Calculated properties

At the DFT-PBEsol level, ScAlN2 (P-4m2) shows a theoretical lowest direct band-gap energy E_dir of 2.860 eV. At the LAK level, CsCl-type AgMg shows a density of states N(E) averaged over approximately EF ± 0.2 eV of 0.273 states/eV per atom and an average electron speed at the Fermi level of 13.79 10⁵ m/s. According to DFT-r2SCAN, high-temperature lanthanum orthoborate has a mean atomic volume of 13 Å³/atom. In the lab, it shows a volume of 12.86 Å³/atom (diffraction). At the DFT-r2SCAN level, CrLuB4 (Cmmm, No. 65) shows a largest local moment of 1.55 μ_B, a magnetization of 0.00 T, an absolute spin polarisation at the Fermi level of 0.0 % and a lowest energy among non-FM spin configurations, referenced to FM of -203 meV per magnetic atom. According to DFT-PBE, NiVSi (F-43m, No. 216) has a total magnetic moment per atom of 0.3 μ_B/atom. At the VASP (PBEsol with hybrid band edges) level, GaAs, doped with 10^18 cm⁻³ C, grown at 1000 °C with anion share 0 and 10^−3.5 bar of hydrogen, annealed at 350 °C shows a base-10 logarithm of the hole concentration per cm³ of 17.97, an acceptor ionization energy of 0.0205 eV, a log₁₀(compensating charge density/cm⁻³) of 14.46 and a dopant chemical potential relative to saturation of 0.579 eV. At the DFT-HSE06 level, Cs2AgSr2I5 (P4/mmm) shows a theoretical E_gap of 2.2 eV. According to DFT-r2SCAN, BaWON2 (Amm2) has a formation energy per atom of -1.5 eV/atom. According to DFT-PBEsol, w-boron nitride has a c33 of 1053 GPa, a c44 of 334.2 GPa, a Poisson's ratio (Voigt–Reuss–Hill average) of 0.121, a HV (empirical estimate) of 59.02 GPa, a polycrystalline longitudinal sound velocity of 16.09 km/s and a shear sound speed (polycrystalline) of 10.56 km/s. Experimentally, it has a Knoop hardness of 34 GPa (wurtzite (w-BN)), a longitudinal speed of sound of 16000 m/s, or 16 km/s (wurtzite, orientational average, inelastic X-ray scattering) and a transverse speed of sound of 11450 m/s (wurtzite, orientational average, inelastic X-ray scattering). Experimentally, BN (cubic, F-43m) has a Poisson's ratio of 0.15. According to optB86b-vdW, GeAs2Te4 (R-3m, No. 166) has a mean atomic volume of 28 Å³/atom. At the PBEsol+DMFT at 600 K with a fixed double counting, paramagnetic level, thiospinel CoNi2S4 (double counting: fixed, kelvin: 600) shows an energy gap from paramagnetic DMFT of 0.0 eV, a m*/m_DFT from DMFT of 1.4, a DMFT Sommerfeld coefficient per mole of formula units of 11.1 mJ/(mol K²), a largest long-time local moment (z component, paramagnetic DMFT) of 0.4 μ_B and a largest single-axis instantaneous local moment from dynamical mean-field theory of 1.61 μ_B. Measurements on CoNi2S4 (spinel, Fd-3m) find a band gap of 0 eV (metallic, no gap). At the r2SCAN+rVV10 level, PdSe2Br6 (P-1) shows a formation energy per atom of -0.2 eV/atom. At the MACE-MPA-0 (machine-learned potential) level, Ge3Si3N8 (C2, No. 5) (remark: without LO-TO splitting) shows a highest phonon wavenumber at q = 0 (without LO–TO splitting) of 890 cm^-1. According to r2SCAN+rVV10, B2NAs (P-4m2, No. 115) (-2% (001) biaxial strain) (remark: doubtful: the gap is so narrow that the bands may be crossed or inverted) has a theoretical E_gap of 0.1 eV. At the DFT-r2SCAN level, Cu10PaSr (R3m, No. 160) shows a volumetric mass density of 8.91 g/cm^3, a ΔE vs. competing phases of 64 meV/atom, a cohesive energy of 3.92 eV/atom and a Fermi-level density of states of 0.62 per eV per atom. According to DFT-r2SCAN, Be2KSb2 (I4/mmm, No. 139) has a lowest principal value of ρe-ph at 300 K from the r2SCAN functional of 22.95 μΩ cm, a maximum-to-minimum directional resistivity ratio from the r²SCAN functional of 321.14, a Ziman resistivity ρe-ph at T = 77 K of 6.73 μΩ cm, a phonon-limited (1/ρ)(dρ/dT) at T = 300 K from r2SCAN of 0.367 % per K, a Drude mean free time of electrons at 300 K from the r2SCAN functional of 6.7 fs and an intraband plasma energy at the r2SCAN level of 4.60 eV. At the DFT-r2SCAN level, YSb2Te (Cmcm, No. 63) shows a hyperbolic window width ΔE of 0.16 eV, a CIE 1976 a,b chroma of 3, a CIE 1976 lightness (L*) of 79, an a* of -1, a CIE 1976 colour parameter b* of 2 and a smallest eigenvalue of the plasma frequency tensor of 1.26 eV. According to PET-OMAD-S (machine-learned potential), antifluorite lithium sulphide (Fm-3m, No. 225) (+4.5% shear, axes [110] and [001]) has a minimum optical phonon frequency ω_min at the Γ point (imaginary modes negative) of 308.9 cm^-1. At the PET-OMat-S (machine-learned potential) level, CuAgGe2 (P-3m1, No. 164) shows a bulk modulus K of 66 GPa. According to DFT-HSE06, IrCa3Cl3 (Pm-3m, No. 221) has a theoretical E_gap of 2.5 eV. At the DFT-PBEsol level, half-Heusler lithium zinc arsenide (F-43m, No. 216) shows a volumetric mass density of 4.805 g/cm^3, an average nearest-neighbour interatomic distance of 2.547 Å, a lattice parameter a of 5.882 Å and a ⟨d⟩ from the As site to its 8 NNs of 2.547 Å. In the lab, it shows a density of 4.58 g/cm³ (zincblende) and a = 5.91 Å (C1). According to DFT-PBEsol, a Sn dopant on a Ga site in hexagonal gallium(III) nitride (on 1 of 18 sublattice sites) has a substitution energy of 3.0 eV. At the DFT (LDA) level, a 2D form of Sb2SeTe2 (R3m, No. 160) (2-layer) shows a cleaving energy of 0.4 J/m2. According to DFT-PBEsol, HfTaNb2C4 (I-4m2) has a lattice parameter a of 4.486 Å, a lattice constant c of 8.952 Å, a volumetric mass density of 10.94 g/cm^3 and an average nearest-neighbour interatomic distance of 2.231 Å.